First-principles data

With r²SCAN, we obtain for Sc2Hf4C3S3 (#15) a bare plasma frequency ω_pl of 3.85 eV, an RMS Fermi velocity of 4.87 ×10⁵ m/s, a ρ·λ of 17.1 ×10⁻¹⁶ Ω m², a min. plasma freq. of 1.19 eV, a maximum Drude plasma frequency of 4.66 eV and a ρ × λ (best axis) of 11.8 ×10⁻¹⁶ Ω m².
Calculations on LaB6 (#221) with r²SCAN yield an elastic stiffness constant C11 of 493 GPa, an elastic stiffness constant C12 of 24.6 GPa and an elastic stiffness constant C44 of 97.9 GPa. When it is measured, the C11 is 453.3 GPa (single crystal, 300 K, sound velocity), the C12 is 18 GPa (single crystal, 200 K, ultrasonic) and the C44 is 90.1 GPa (single crystal, 300 K, sound velocity).
With HSE06, we obtain for the point defect Nb_Li in trigonal LiNbO3 a trap level E_t − E_v (3+/4+) of 3.75 eV, a trap depth E_c − E_t (3+/4+) of 1.37 eV, a trap level E_t − E_v (2+/3+) of 3.83 eV and a trap depth E_c − E_t (2+/3+) of 1.29 eV.
With r²SCAN, we obtain for SnCd4S2Te3 (#160) (remark: without LO-TO splitting) an ω_max(Γ) of 255 1/cm.
With LDA, we obtain for half-Heusler HfPtGe (#216) (uniaxial [001] strain of +1.2%) a min. optical phonon freq. at Γ (imag. as negative) of 172.0 1/cm.
Calculations on IrSn2 (#225) with HSEsol yield a unit-cell parameter a of 6.293 angstrom. When it is measured, a = 6.34 Å (fluorite, 298 K).
With r²SCAN, we obtain for LaCu5Al7 (#44) a n(Al 3p) per atom summed over filled states of 2.4 and a centroid of the occupied Al 3p PDOS (E_F = 0) of -4.02 eV.
With r2SCAN with spin–orbit coupling, we obtain for C18H14N2O5 (Cmc21) a valence-band spin splitting Δ_v of 0.00 meV and a spin splitting Δ_CB of 0.00 meV.
With r2SCAN+rVV10, we obtain for RbLaZnBr6 (#163) a formation enthalpy of -1.72 eV per atom.
With PBEsol, we obtain for AgCuPS4 (#82) ((001) biaxial strain, ε = -1.5%) a V/N of 20.7 Å3/atom.
Calculations on CeCoSi (#129) with r²SCAN yield an elastic stiffness constant C11 of 155 GPa, an elastic stiffness constant C12 of 24.8 GPa, an elastic stiffness constant C13 of 50.1 GPa, an elastic stiffness constant C33 of 97.5 GPa, an elastic stiffness constant C44 of 29.6 GPa and an elastic stiffness constant C66 of 66.7 GPa.
Calculations on Ba4Au3Sn (#25) with r²SCAN yield a width of the hyperbolic region of 0.00 eV and an avg. Im ε_inter for λ from 800 to 2500 nm of 24.
Calculations on tetragonal copper indium diselenide (110)/cubic SiGe (110) with r2SCAN+rVV10 (remark: not checked against measurements) yield a valence band offset ΔE_v (positive if lower in the substrate) of -0.33 eV and a conduction band offset ΔE_c (positive if lower in the substrate) of -1.00 eV.
Calculations on Y3Ru2Zn3 (#63) with r²SCAN yield a width of the hyperbolic region of 0.00 eV and an avg. Im ε_inter for λ from 800 to 2500 nm of 38.
Calculations on SnS (#19) with SevenNet-0 (machine-learned potential) yield a V/N of 26.0 Å3/atom. When SnS (Pnma) is measured, the volume is 24.19 Å³/atom (diffraction).
With MS-PBEl, we obtain for AuSnSb (#156) a DOS near E_F (about ±0.2 eV) of 0.432 states/eV per atom and an average band velocity magnitude at E_F of 11.26 10⁵ m/s.
Calculations on Y3AuS6 (#2) (evaluated at temperature T = 600 K) with r²SCAN yield a cutoff frequency for 50% of the phonon heat transport in 100 nm grains of 53 1/cm and a cutoff frequency for 90% of the phonon heat transport in 100 nm grains of 134 1/cm.
Calculations on CdAl4As4S (#160) with r2SCAN with spin–orbit coupling yield an intrinsic Seebeck coefficient at 900 K of -556 uV/K.
With r²SCAN, we obtain for Am2ON (R-3m) a free-carrier plasma energy without interband screening of 2.32 eV, a minimum unscreened plasma energy over polarizations of 1.99 eV, an energy of the lowest-lying plasmon of 13.81 eV, a total solar absorptance of an opaque surface of 66 %, a fraction of daylight transmitted by a 10-nm-thick film of 51 % and a width of the hyperbolic region of 0.00 eV.
With r2SCAN+rVV10, we obtain for CsSmTe2 (#166) a V/N of 40.1 Å3/atom.
Calculations on the (511) surface of HfAl2 (Cmmm) with r²SCAN yield an electron work function of 4.09 eV.
With r²SCAN, we obtain for a chemically disordered alloy of Pt3In0.25Mn0.75 (#221) a heat of mixing of 6.5 meV atom⁻¹, an enthalpic interaction parameter of 0.138 eV per shared site, a net spin moment m_s of 0.88 μ_B/atom, a density of 17.82 g/cm3 and a relative volume of mixing ΔV_mix/V_Vegard of 0.2 %.
Calculations on Na2PtS3 (#12) with r²SCAN yield a minimum platinum–sulfur bond distance d_min of 2.41 angstrom and a minimum sodium–sulfur bond distance d_min of 2.71 angstrom.
With r²SCAN, we obtain for Ni2AuZn3 (P4/mmm) a DOS(E_F) of 0.36 per eV per atom.